First-principles data

DFT-r2SCAN gives MgAu2RhO4 (C2/m, #12) a calculated bandgap of 0.0 eV.
DFT-HSE06 predicts that BiSbTe3 (R3m, #160) has a calculated bandgap of 0.6 eV.
LDA (VWN) predicts that δ-TiH2 has a calculated bandgap of 0.0 eV. As measured, it has a band gap of 0 eV (metallic, no gap).
HSEsol gives LiCd2AlS4 (P-42m) a calculated bandgap of 3.3 eV.
WC predicts that ScAl3 (Pm-3m, #221) (same cell size and shape as ScPt3) has a calculated bandgap of 0.0 eV.
DFT-HSE06 gives K3Ag3BiSb (R3m, #160) a calculated bandgap of 1.6 eV.
DFT-HSE06 gives NbS2Br2 (C2/m) a calculated bandgap of 2.3 eV.
DFT-r2SCAN predicts that Mg3Pd3SnSb2 (I-4m2) has a calculated bandgap of 0.0 eV.
optB88-vdW gives Cu7AuAg4Sn4 (P-43m, #215) a calculated bandgap of 0.0 eV.
DFT-HSE06 gives Sn2OS (P4/nmm, #129) a calculated bandgap of 1.5 eV.
rSCAN predicts that marcasite FeS2 (Pnnm, #58) has a calculated bandgap of 1.2 eV.
DFT-HSE06 gives BeSiN2 (Cm, #8) a calculated bandgap of 6.1 eV.
DFT-HSE06 predicts that LiBO2 (Pnma, #62) has a calculated bandgap of 7.0 eV. In the lab, LiBO2 (P21/c) shows an optical gap of 7.56 eV (vacuum-UV transmission cutoff).
DFT-r2SCAN predicts that YRu2Ge2 (I4/mmm, #139) has a calculated bandgap of 0.0 eV.
DFT-r2SCAN predicts that CuAl2-type Mn2B has a calculated bandgap of 0.0 eV. As measured, Mn2B (phase not stated) has a band gap of 0 eV (a metal, no gap).
DFT-PBEsol predicts that Li3Sb (Fm-3m, #225) has a calculated bandgap of 0.7 eV. In the lab, it shows a band gap of 1.25 eV (β).
r2SCAN0 gives InAlSb2 (P3m1, #156) a calculated bandgap of 2.1 eV.
DFT (LDA) predicts that antiperovskite MgCNi3 has a calculated bandgap of 0.0 eV. Experiment gives it a band gap of 0 eV (perovskite, a metal, no gap).
HSE06@PBE gives wurtzite ZnTe a calculated bandgap of 2.2 eV. In the lab, ZnTe (P63mc) shows a band gap of 2.3 eV (nanostructure, micro-photoluminescence of single nanowires at room temperature).
an optimally tuned hybrid with spin-orbit coupling gives LiBiMgCl6 (R3, #146) a calculated bandgap of 5.1 eV.
r2SCANh predicts that BiTaO4 (Pnna) has a calculated bandgap of 4.4 eV. In experiments on BiTaO4 (phase not stated), the band gap is 2.7 eV.
DFT-HSE06 predicts that Li2PtH6 (Fm-3m, #225) has a calculated bandgap of 3.9 eV.
DFT-HSE06 gives TaVH2Se4 (Pm) a calculated bandgap of 1.5 eV.
DFT-r2SCAN gives LuBiO3 (Pna21, #33) a calculated bandgap of 3.6 eV.
PBEsol0 predicts that Rb4I3Cl (Pm-3m, #221) has a calculated bandgap of 5.7 eV.
DFT-r2SCAN predicts that TlMnRhSe3 (P63mc, #186) has a calculated bandgap of 0.6 eV.
DFT-HSE06 gives KPtTl (P4/nmm, #129) a calculated bandgap of 0.0 eV.
DFT-r2SCAN gives AlBN2 (P-4m2, #115) (biaxially strained by +2% in the (110) plane, cell otherwise fixed) a calculated bandgap of 3.6 eV.
DFT-HSE06 predicts that Ba2Pt2S (R-3m, #166) has a calculated bandgap of 0.8 eV.
DFT-PBE gives Cs3Mn4Te6 (F222) a calculated bandgap of 0.0 eV.
an optimally tuned hybrid with spin-orbit coupling gives LaBS3 (Pna21) a calculated bandgap of 4.0 eV. Experiment gives it a band gap of 2.9 eV (powder, diffuse reflectance).
SCAN gives TaN (P63/mmc, #194) a calculated bandgap of 0.0 eV. Measurements on TaN (ε, hexagonal, P-62m) find a band gap of 0 eV (a metal, no gap).